BaCuFeAmO5 (P4mm, No. 99)
functional: HSE06
calculated minimum direct energy gap: 2.07 eV

strontium yttrium niobate (C2/m, No. 12)
functional: HSE06
calculated minimum direct energy gap: 4.87 eV
calculated band gap with SOC: 4.80 eV
lab value: Sr2YNbO6 (P21/c): band gap 3.9 eV (powder, diffuse reflectance)

C20H13N3S (P-1, No. 2)
functional: HSE06
calculated minimum direct energy gap: 3.17 eV
calculated band gap with SOC: 3.18 eV

YBiTe3 (R3m)
functional: HSE06
calculated minimum direct energy gap: 1.41 eV
calculated band gap with SOC: 0.13 eV
calculated SOC-corrected minimum direct gap: 0.13 eV

PaIBr6 (C2/m, No. 12)
functional: HSE06
calculated minimum direct energy gap: 2.60 eV
calculated band gap with SOC: 2.44 eV
calculated SOC-corrected minimum direct gap: 2.44 eV

thallium cyanamide (P-1, No. 2)
functional: HSE06
calculated minimum direct energy gap: 2.45 eV
calculated band gap with SOC: 2.02 eV
calculated SOC-corrected minimum direct gap: 2.28 eV

Cs3LaBi2Se6 (C2/m, No. 12)
functional: HSE06
calculated minimum direct energy gap: 2.60 eV
calculated band gap with SOC: 2.00 eV
calculated SOC-corrected minimum direct gap: 2.01 eV

chalcopyrite silver gallium diselenide
functional: HSE06
calculated minimum direct energy gap: 1.39 eV
lab value: band gap 1.8 eV (powder, optical band gap)

Li6MnSe4 (P63mc)
functional: r2SCAN
calculated minimum direct energy gap: 2.79 eV

cubic calcium titanium oxide (Pm-3m, No. 221)
functional: HSE06
calculated minimum direct energy gap: 3.91 eV
lab value: CaTiO3 (orthorhombic perovskite, Pnma): smallest direct gap 3.5 eV (Gamma-Gamma, approximate)

Ba3Ho2P4S16 (Pbcn)
functional: B3LYP
remark: 4f levels left out
calculated minimum direct energy gap: 3.87 eV

CoMnO3(OH) (Pm, No. 6)
functional: HSE06
calculated minimum direct energy gap: 2.65 eV

CsCuScCl5 (C2/c, No. 15)
functional: HSE06
calculated minimum direct energy gap: 3.14 eV
calculated band gap with SOC: 3.10 eV

Cu4P3Se4 (P-1, No. 2)
functional: HSE06
calculated minimum direct energy gap: 1.91 eV

tetragonal sodium tetrathioantimonate
functional: rVV10
calculated minimum direct energy gap: 1.67 eV

Cs3InGa8 (I-4m2, No. 119)
functional: HSE06
calculated minimum direct energy gap: 0.76 eV
calculated band gap with SOC: 0.54 eV

KAg3F4 (Pm-3n, No. 223)
functional: HSE06
calculated minimum direct energy gap: 1.96 eV
calculated band gap with SOC: 1.92 eV

Cs2TeI6 (Fm-3m), on the r2SCAN+rVV10 structure
functional: HSE06
calculated minimum direct energy gap: 2.13 eV

Sr2Hf3O8 (C2/m, No. 12)
functional: HSE06
calculated minimum direct energy gap: 6.15 eV
calculated band gap with SOC: 5.95 eV
volumetric mass density: 7.05 g/cm³
energy relative to the most stable decomposition products: 46 meV/atom

PoO(TeO3) (Ima2, No. 46)
functional: HSE06
calculated minimum direct energy gap: 4.07 eV

CuAs2 (P2_1/c, No. 14)
functional: HSE06
calculated minimum direct energy gap: 1.21 eV
calculated band gap with SOC: 1.08 eV

Li2CdSnBr6 (R3)
functional: HSE06
calculated minimum direct energy gap: 3.48 eV
calculated band gap with SOC: 3.29 eV
calculated SOC-corrected minimum direct gap: 3.45 eV

KFeTiSe3 (P21/m)
functional: HSE06
calculated minimum direct energy gap: 1.05 eV

kesterite Ag2CdSnS4
functional: HSE06
calculated minimum direct energy gap: 1.47 eV
calculated band gap with SOC: 1.46 eV